crystal & space group & system & theory & theoretical energy gap [eV] & measured \\
\hline
Fe7Pd3 & P3m1 & on the lattice of Fe7Co3 & r2SCAN & 0.00 & - \\
Al3P2Sb & I-4m2 & +2% biaxial strain in the (001) plane & r2SCAN & 1.35 & - \\
body-centered tetragonal zinc oxide & - & - & HSE06 & 2.53 & ZnO (phase not stated): band gap = 3.37 eV (direct, bulk, approximate) \\
cubic silver phosphate & - & +1.6% uniaxial strain along [001], other dimensions held & HSE06 & 1.78 & - \\
Sr2CaP2 & Cmc21 & - & HSE06 & 2.11 & - \\
Cr2FeGe & Ama2 & - & r2SCAN & 0.00 & - \\
Ba2CuSb2 & C2/m & - & HSE06 & 0.14 & - \\
HfSe3 & P21/m & +0.75% uniaxial strain along [010] & r2SCAN+D3(BJ) & 0.58 & unstrained HfSe3 (P21/m): band gap = 1.02 eV \\
Sr2Au2Ga & C2/m & - & r2SCAN & 0.00 & - \\
C7H5ClN4 & P-1 & - & HSE06 & 3.95 & - \\
Fe2OBr2 & Fddd & - & HSE06 & 3.19 & - \\
Ca4Bi6O13 & Amm2 & - & HSE06 & 2.90 & band gap = 2.82 eV (powder, diffuse reflectance) \\